First-principles data

r²SCAN+rVV10 predicts that C6H24Br2N4O2 in P21/c has a N 2p PDOS per atom integrated over occupied states of 3.8, a normalized first moment of the occupied N 2p projected density of states about the VBM of -6.08 eV, a Br 4p PDOS per atom integrated over occupied states of 5.7 and a normalized first moment of the occupied Br 4p projected density of states about the VBM of -0.81 eV.
HSE06 gives In8As7P in F-43m a calculated fundamental gap including spin–orbit effects of 0.42 eV.
r²SCAN predicts that Ge3N4 in I-43d has an elastic modulus c11 of 291 GPa, an elastic modulus c12 of 164 GPa and an elastic modulus c44 of 163 GPa.
r²SCAN with HSE06 band edges predicts that a Zn vacancy defect (Vac_Zn) in BeZn3S4 in I-42m (2a site at x = 0, y = 0, z = 0, growth conditions giving the lowest defect formation energy) has a formation energy (EF = Eg/2) of 0.64 eV.
HSE06 gives SnTi3O7 in P21/m a calculated direct gap Eg^dir of 2.70 eV, a calculated fundamental gap including spin–orbit effects of 2.53 eV and a calculated smallest same-k valence-to-conduction gap with SOC of 2.70 eV.
r²SCAN predicts that Co3Ta in I4/mmm has a net magnetization of 0.7 μB/atom.
r²SCAN gives bowieite (Rh2S3) a compression modulus of 161 GPa.
HSE06 with spin–orbit coupling gives n-type carriers in Mg3SeS2 in Cc an absolute Seebeck coefficient S(T = 300 K) at doping level N = 1e+18 cm⁻³ of -314 uV/K, an absolute Seebeck coefficient S(T = 300 K) at doping level N = 1e+19 cm⁻³ of -136 uV/K and an absolute Seebeck coefficient S(T = 300 K) at doping level N = 1e+20 cm⁻³ of -37 uV/K.
r²SCAN+U predicts that CoPO4 in Pna21 has an electron DOS mass mde of 9.0 m₀, an effective DOS Nc (T = 300 K) of 6.8e+20 cm^-3, an energy separation to the next conduction band of the same spin of 0.00 eV, a mh of 9.6 m₀, a mdh* of 9.1 m₀ and a NV (300 K) of 6.9e+20 cm^-3.
r²SCAN+D3(BJ) predicts that Pt2VS5Se in P3m1 has a ΔHf of -0.7 eV atom⁻¹.
HSE06 gives a P vacancy defect (Vac_P) in LaSi2P6 in Cmc21 (4a position with (x, y, z) = (0, 0.08, 0.72)) a (+/−) charge transition level above the VBM of 0.74 eV, a (+/−) charge transition level below the CBM of 0.72 eV, a (−/2−) charge transition level above the VBM of 0.82 eV, a (−/2−) charge transition level below the CBM of 0.64 eV, a (2−/3−) charge transition level above the VBM of 1.12 eV and a (2−/3−) charge transition level below the CBM of 0.34 eV.
r²SCAN+rVV10 gives PbTlKS2 in C2/m a ΔHf of -0.7 eV atom⁻¹.
r²SCAN+U+rVV10 gives WTl3Br6 in P21/c a net magnetization of 0.0 μB/atom.
r²SCAN gives amorphous Ti65Al29Si6 oxide (remark: a learned potential made the glass) a zero-frequency dielectric constant of 19.323.
r²SCAN+rVV10 predicts that amorphous Ge25Sb17Se44Te14 (remark: a learned potential made the glass) has a constant-volume specific heat (harmonic approximation, 500 K) of 0.269 J/g·K and a constant-volume specific heat (harmonic approximation, 600 K) of 0.270 J/g·K.
r²SCAN predicts that Sc5SbS4 in Immm has a volume per atom of 19 Å³ per atom.
r²SCAN+rVV10 with HSE06 band edges predicts that a film of trigonal TiTe2 (0001) on rhombohedral NaBiO3 (0001) (remark: this method failed a lab check: a barrier's change between two metals on one substrate) has a Schottky barrier height for electrons of 0.0243 eV and a Schottky barrier height for holes of 2.61 eV.
r²SCAN+rVV10 with HSE06 band edges gives an O-for-I substitution (O_I) in TaTe4I in P-1 (remark: further charges may be stable) a (+/−) charge transition level above the VBM of 0.09 eV and a (+/−) charge transition level below the CBM of 0.59 eV.
BEEF-vdW predicts that NaHgPS4 in I-4 has a ΔHf of -0.5 eV atom⁻¹.
LAK gives AlNiLa in C2/m an electronic DOS in a window of about ±0.2 eV centered on the Fermi energy of 0.447 states/eV per atom.
r²SCAN+rVV10 with HSE06 band edges predicts that an As-for-Se substitution (As_Se) in AlCuP2Se6 in R3 (9b (0.03 0.65 0.98), allowed μi giving the lowest defect E_form) has a formation energy (EF = Eg/2) of 1.11 eV.
Experimentally, MoSi2 (I4/mmm) has a volume of 13.42 Å³/atom (diffraction). rev-vdW-DF2 predicts that α-MoSi2 in I4/mmm has a volume per atom of 14 Å³ per atom.
r²SCAN with spin–orbit coupling gives Sn4RhFeCa2 in Amm2 an orbital magnetic moment of iron with spins along the a axis of 0.080 μ_B.
r²SCAN predicts that Cd11Eu in I41/amd has a ΔHf of -0.2 eV atom⁻¹.
PBEsol gives Co4Y3La in Imm2 a mixing energy relative to LaCo and YCo in the P63/mmc structure of 3.822 meV per atom, a ν_VRH of 0.334, a polycrystalline longitudinal sound velocity of 4.420 km s⁻¹, a polycrystalline transverse sound velocity of 2.206 km s⁻¹ and a θD from the mean sound velocity of 270.9 K.
r²SCAN+U predicts that MnLaGeO5 in P-1 has a magnitude of CQ(Ge) of 18.8 MHz and a highest zero-field quadrupole resonance frequency of the Ge nuclei of 2.91 MHz.
Boltzmann equation in PET-MAD, on a structure that the potential relaxed and DFT didn't predicts that W3Zn2O8 in P63mc (temperature: 300, grain: 50) has a relative coherence contribution to the lattice thermal conductivity at room temperature (BTE, machine-learned potential) of 1.83 %, a fractional four-phonon scattering rate Γ4/Γ_tot of heat-carrying phonons at room temperature from the Boltzmann transport equation (BTE) using an ML interatomic potential of 4.7 %, a Λ50 at room temperature (phonon BTE, MLIP) of 73.9 nm, a lattice thermal conductivity along the a axis at room temperature from the Boltzmann transport equation with a machine learning interatomic potential of 14.52 W/m·K, a lattice thermal conductivity κb at room temperature from BTE calculations with an ML potential of 14.52 W/m·K and a c-axis lattice thermal conductivity at room temperature from the Boltzmann transport equation with a machine-learned potential of 7.38 W/m·K.
r²SCAN gives Zn2Au2Ag in C2/m an elastic modulus c46 of -7.1 GPa.
r²SCAN predicts that Ga3Zn2Sc3 in Cmcm (remark: metallic, and in good metals electrons carry most of the heat) has a K/μ of 1.47, a vl of 5.59 km s⁻¹, a shear wave velocity of 3.34 km s⁻¹, an average sound speed v_avg of 3.70 km s⁻¹, a Debye characteristic temperature of 420 K and a κ_min of 0.99 W/m·K.
r²SCAN predicts that Rh2MnW in P4/mmm has an absorptive part ε2 of the interband dielectric function averaged from 800 to 2500 nm of 36.
r²SCAN+U predicts that Mn3Li5O8 in P1 has an electron DOS mass mde of 4.8 m₀, an effective DOS Nc (T = 300 K) of 2.6e+20 cm^-3, an energy separation to the next conduction band of the same spin of 0.14 eV, a mh of 2.6 m₀, a mdh* of 3.7 m₀ and a NV (300 K) of 1.8e+20 cm^-3.
r²SCAN with HSE06 band edges predicts that a C-for-Mg substitution (C_Mg) in periclase (MgO) (remark: further charges may be stable) has a ZPL energy for electron capture by the +2 charge state of 3.69 eV, a relaxation energy for electron capture in charge state +2 of 2.16 eV and a full width at half maximum of the emission band at room temperature for electron capture at charge +2 of 1.06 eV.